When paratellurite (TeO2) is calculated with r2SCAN+SOC, the Eg (r2SCAN+SOC) is 3.34 eV. In the lab, it shows an optical gap of 3.69 eV (from a Tauc plot for an indirect gap, at room temperature, by diffuse reflectance, on a powder).
We ran r2SCAN+rVV10 with HSE06 band edges on S on Ge's site in GeSeS (P21/c) (in the growth that favours it most) (remark: further charges may be stable) and found that its formation energy for EF in the middle of the band gap is 2.05 eV.
When hafnium lutetium oxide glass (Lu/(Hf+Lu) = 0.13) is calculated with r2SCAN+rVV10 (remark: a learned potential made the glass), the average BEC of Hf is 4.96 e, the average BEC of Lu is 3.84 e and the average BEC of O is -2.48 e.
We ran r2SCAN+U on Mg2VF6 (P42/mnm) and found that its √⟨u_c²⟩ of Mg at 298 K is 0.072 Å, its rms thermal displacement of Mg atoms normal to the c axis at 298 K is 0.081 Å, its √⟨u_c²⟩ of V at 298 K is 0.067 Å, its rms thermal displacement of V atoms normal to the c axis at 298 K is 0.074 Å, its √⟨u_c²⟩ of F at 298 K is 0.085 Å and its rms thermal displacement of F atoms normal to the c axis at 298 K is 0.101 Å.
When Cs2ZrMo3O12 (C2/c) is calculated with DFT (r2SCAN), the average Bader volume of Cs is 36.9 Å3, the average Bader volume of Zr is 10.2 Å3, the average Bader volume of Mo is 11.0 Å3 and the average Bader volume of O is 18.2 Å3.
When InBa2SbSe5 (Cmc21) is calculated with r2SCAN, corrected for spin-orbit coupling, the heat of formation is -1.39 eV/atom.
When Al6OsReU4 (P-3m1) (+1.5% axial strain in the [0001] direction) is calculated with DFT-PBEsol, the average lateral strain is -0.453 %.
When a two-dimensional crystal of Re2SSe3 (P-1) (1 layer thick) is calculated with rVV10, the heat of formation is -0.32 eV/atom.
When RuNiS4 (P21/c) is calculated with r2SCAN shifted to the HSE06 gap, the n (λ = 589 nm, E at 22° to a) is 3.79, the n (λ = 589 nm, E at 43° to b) is 3.98 and the RI at 589 nm (49° from the c axis) is 4.18.
We ran DFT (r2SCAN) on ZrScMn2S6 (R3) and found that its bulk elastic modulus is 83 GPa.
When In3SbTe2 (Immm) is calculated with hybrid DFT (HSE06), the volume is 29.1 Å3/atom.
When GaBeAsTe (Pmn21) is calculated with r2SCAN, of the electrons alone, at long wavelengths, the birefringence is 0.045 and the refractive index is 2.997.
When Al3Ga (Pm-3m) is calculated with revTPSS, the net spin moment is 0.00 Bohr magnetons per atom.
When ZrGe3 (Cmcm) is calculated with DFT-PBEsol (remark: without LO-TO splitting), the top zone-centre optical mode is 266 cm⁻¹.
When VFe4AlSi2 (R-3m) is calculated with DFT (r2SCAN), the mass-specific isochoric heat capacity at 298 K is 0.462 J g⁻¹ K⁻¹.
When ScTlRb2Cl6 (P4/mmm) is calculated with DFT-PBEsol, the volume is 32.1 Å3/atom.
When CoPd5 (Cmmm) is calculated with PET-OMat-S (machine-learned potential), the heat of formation is 0.01 eV/atom.
We ran DFT (r2SCAN) on SnAu2Ca (P63/mmc) and found that its ωp is 5.27 eV, its √⟨v_F²⟩ is 7.17 ×10⁵ m/s, its ρ0 × λ is 13.6 ×10⁻¹⁶ Ω m², its smallest principal plasma frequency is 4.32 eV, its highest plasma frequency ωp in any direction is 5.69 eV and its resistivity–mean free path product along the best axis is 12.6 ×10⁻¹⁶ Ω m².
We ran DFT (r2SCAN) on In5CoZr (P4/mmm) and found that its heat of formation is -0.17 eV/atom.
When K2PdCl6 (110) on an Ag2MoO4 (110) substrate is calculated with r2SCAN+rVV10, the interfacial work of separation is 0.76 J m-2, the shortest nearest-neighbour distance across the interface is 2.50 Å and the interfacial dipole is 0.33 eV.
We ran DFT (r2SCAN) on Cr5CuSe8 (F-43m) and found that its magnetization is 0.61 T and its spin polarization P at the Fermi energy is 100 %.
We ran MACE-MPA-0 (machine-learned potential) on Sc2Au4ZnGa (P4/mmm) (remark: without LO-TO splitting) and found that its top zone-centre optical mode is 187 cm⁻¹.
When phosphorus on the sulfur site in tetragonal Al2S3 (16h position, fractional coordinates 0, 0.02, 0.41) is calculated with r2SCAN with HSE06 band edges (remark: further charges may be stable), the unpaired electron number in the q = 0 state is 1 and the unpaired electron number in the q = -1 state is 0.00.
We ran DFT (r2SCAN) on Ta3W2B5 (C2/c) and found that its heat of formation is -0.69 eV/atom.